DFT results

r2SCAN meta-GGA run on RbCoC4O4 in C2/c, #15 finished: bulk modulus = 10 GPa
r2SCAN meta-GGA run on ErNiSi2 in Cmcm, #63 finished: bulk modulus = 136 GPa
r2SCAN meta-GGA run on Ti2CN in I4_1/amd, #141 finished: bulk modulus = 281 GPa
r2SCAN meta-GGA run on Y2MnCuC in P4/mmm, #123 finished: bulk modulus = 92 GPa
r2SCAN+rVV10 run on RaTe3 in P-42_1m, #113 finished: bulk modulus = 27 GPa
r2SCAN meta-GGA run on TiRhSi in Pnma, #62 finished: bulk modulus = 202 GPa
r2SCAN+rVV10 run on Ca6RhBi2 in P-62m, #189 finished: bulk modulus = 39 GPa
DFT (PBEsol) run on Y2Pd5Si2 in P4/mmm, #123 finished: bulk modulus = 146 GPa
r2SCAN meta-GGA run on BaPtTeO6 in P312, #149 finished: bulk modulus = 103 GPa
r2SCAN meta-GGA run on FeCoRh6 in P4/mmm finished: bulk modulus = 248 GPa
r2SCAN+U run on GaVO3 in Pnma, #62 finished: bulk modulus = 201 GPa
r2SCAN meta-GGA run on Er2OsAl3 in P63/mmc finished: bulk modulus = 118 GPa
SG4 run on CdHfN2 in I4_1/amd, #141 finished: bulk modulus = 193 GPa
r2SCAN meta-GGA run on Ti4FeIr3 in I4/mmm, #139 finished: bulk modulus = 218 GPa
r2SCAN+rVV10 run on LiSO3F in C2/m finished: bulk modulus = 19 GPa
r2SCAN meta-GGA run on CuCo2O4 in I4_1/amd, #141 finished: bulk modulus = 218 GPa
r2SCAN+rVV10 run on C16H16N2O4Zn in P2/c finished: bulk modulus = 12 GPa
RPBE run on MnB4 in P2_1/c, #14 finished: bulk modulus = 263 GPa; vs lab value: bulk modulus = 254 GPa (monoclinic, Peierls-distorted, synchrotron powder X-ray diffraction in diamond anvil cell)
r2SCAN meta-GGA run on Ti3WIr2 in Cmmm finished: bulk modulus = 233 GPa
r2SCAN meta-GGA run on ZrAgAl2 in P4/mmm, #123 finished: bulk modulus = 113 GPa
r2SCAN meta-GGA run on W8Mn in I4/mmm finished: bulk modulus = 283 GPa
DFT (PBEsol) run on MnFePtNi in Imm2, #44 finished: bulk modulus = 180 GPa
PET-OMAD-S (machine-learned potential) run on Zn2SeTe in I-42d, #122 finished: bulk modulus = 55 GPa
r2SCAN meta-GGA run on ZnGaAl2 in P4/mmm finished: bulk modulus = 82 GPa